{"formula": "CrMn2Ru", "sg": "Fm-3m", "xc": "DFT-r2SCAN", "G [GPa]": 81.0, "tensile modulus [GPa]": 205, "negative ratio of transverse to axial strain": 0.26, "density [g cm⁻³]": 7.94, "bulk modulus B [GPa]": 144, "universal anisotropy factor AU": 0.54}
{"formula": "Ba3BiPd2O9", "sg": "C2/c, No. 15", "xc": "DFT-r2SCAN", "formation energy per atom [eV atom⁻¹]": -1.75}
{"formula": "Sc4GaAl3", "sg": "R-3m, No. 166", "xc": "DFT-r2SCAN", "interband ε2 averaged over 800–2500 nm": 21}
{"formula": "C20H20O6", "sg": "P-1", "xc": "DFT-r2SCAN", "bandgap (r2SCAN, SOC not included) [eV]": 3.73}
{"formula": "Ac2AsP", "sg": "P63/mmc", "xc": "G0W0 with spin-orbit coupling", "calculated electronic band gap [eV]": 0.55}
{"formula": "NbAs2", "sg": "C2/m", "case": "started as C2", "xc": "MS2", "remark": "doubtful: it includes the strain energy of another functional's geometry", "formation energy per atom [eV atom⁻¹]": -0.62}
{"formula": "Ir2ZnAl", "sg": "P4/mmm", "xc": "DFT-r2SCAN", "G [GPa]": 123, "tensile modulus [GPa]": 316, "negative ratio of transverse to axial strain": 0.28, "density [g cm⁻³]": 14.7, "bulk modulus B [GPa]": 243, "universal anisotropy factor AU": 0.11}
{"formula": "Al2AsP", "sg": "I-42d, No. 122", "case": "300 K", "xc": "DFT-r2SCAN", "median free path ℓ of the phonons that carry heat [nm]": 440, "median phonon group velocity (heat-carrying modes) [km/s]": 3.6, "median τph (heat carriers) [ps]": 110}
{"formula": "Zr6Fe7", "sg": "R-3m", "xc": "DFT-r2SCAN", "zirconium 4d density of states at the Fermi energy per eV per zirconium atom": 0.63, "iron 3d density of states at the Fermi energy per eV per iron atom": 0.41}
{"formula": "β-magnesium molybdate", "sg": "C2/m, No. 12", "case": "Bi_Mo defect (site 1 of 2), 1 out of 4", "expt.": "undoped MgMoO4 (C2/m): band gap 4.97 eV (single crystal, optical absorption edge)", "xc": "DFT-HSE06", "calculated widest gap in the density of states around EF [eV]": 2.139, "calculated highest occupied to lowest unoccupied eigenvalue gap [eV]": 1.099, "total spin magnetic moment of the cell [μB]": 1, "largest atomic spin magnetic moment [μB]": 0.465}
{"formula": "Ag2HgSiTe3Se", "sg": "Cm", "xc": "HSE06, with r2SCAN's spin-orbit correction", "calculated photodiode band gap [eV]": 0.84}
{"formula": "GaZrSe", "sg": "P4/nmm, No. 129", "xc": "DFT-r2SCAN", "B0 [GPa]": 107}
{"formula": "R-3m KPrO2(0001) on I-42d CuGaS2(101), fit 2", "xc": "r2SCAN+rVV10 with HSE06 band edges", "remark": "4f levels left out", "valence-band edge of the film above that of the substrate [eV]": 1.34, "conduction-band edge of the film above that of the substrate [eV]": 4.18}
{"formula": "Ba4BiPO", "sg": "I4mm, No. 107", "case": "conduction electrons", "xc": "HSE06+SOC", "peak relaxation-time-normalized power factor at room temperature [×10¹⁰ W/(m K² s)]": 2.6, "peak relaxation-time-normalized power factor at 600 K [×10¹⁰ W/(m K² s)]": 6.9}
{"formula": "chalcopyrite ZnGeSb2", "sg": "I-42d, No. 122", "case": "(001) biaxial strain, ε∥ = +3%, ε⊥ = 0", "xc": "DFT-PBEsol", "min. optical phonon freq. at Γ (imag. as negative) [cm^-1]": 52.61}
{"formula": "Sc6FeRh5", "sg": "Immm", "xc": "DFT-r2SCAN", "B0 [GPa]": 141}